Simulation summary

Calculations on B2 TmZn with r2SCAN yield a shear modulus of 41.5 GPa, a Young's modulus of 104 GPa, a Poisson ratio of 0.26, a density of 9.15 g/cm³, a hydrostatic bulk modulus of 72.1 GPa and a universal anisotropy index of 0.73. In experiments on TmZn (Pm-3m), the shear modulus is 38.1 GPa (single crystal, 300 K, Hill average of measured single-crystal elastic constants), the Young's modulus is 97 GPa (single crystal, 300 K, Hill average of measured single-crystal elastic constants), the Poisson's ratio is 0.27 (single crystal, 300 K, Hill average of measured single-crystal elastic constants) and the bulk modulus is 70.7 GPa (300 K).
With AM05, we obtain for the (010) surface of Na3Sr2CaSb2Bi (space group Amm2) (20.9 Å film) a surface electron affinity of 1.40 eV.
With PBEsol, we obtain for Zr4MgSn (space group I422) a lowest optical phonon at the zone centre (negative if imaginary) of 50.50 cm⁻¹, a resistivity from phonons at 300 K (in the basal plane) of 115.5 μΩ cm, a resistivity from phonons at 300 K (along c) of 73.97 μΩ cm, an electron-phonon coupling constant λ of 0.487 and an electrons' mean free path at 300 K of 2.168 nm.
With r²SCAN+rVV10, we obtain for Ba3TiAs3 (space group Cmce) a nearest neighbours (Ti–As) of 2.50 Å and a nearest neighbours (Ba–As) of 3.24 Å.
With r2SCAN, we obtain for ZrRu5Al4 (space group P4/mmm) a field gradient Vzz (Zr) of -1.68 ×10²¹ V/m², a field gradient's asymmetry (Zr) of 0.00, a quadrupole coupling size (Zr) of 7.13 MHz and a highest NQR line (Zr) of 2.14 MHz.
Calculations on carbon disulfide (space group Cmce) (at 2 GPa) with HSE06+BSE yield a binding energy of the lowest direct exciton of 1.620 eV.
With r2SCAN, we obtain for Ba3Ca4Sn4 (space group Immm) an elastic constant (C11) of 64.5 GPa, an elastic constant (C12) of 22.9 GPa, an elastic constant (C13) of 11.8 GPa, an elastic constant (C22) of 44.1 GPa, an elastic constant (C23) of 15.4 GPa and an elastic constant (C33) of 70.5 GPa.
Calculations on the Zn0.5625Mg0.4375S0.8125Te0.1875/Ge heterojunction, pseudomorphic on Ge(110) with HSE06 + spin-orbit coupling (remark: this method failed a lab check: barrier for electrons) yield an electron barrier from the first layer into the second of -0.141 eV.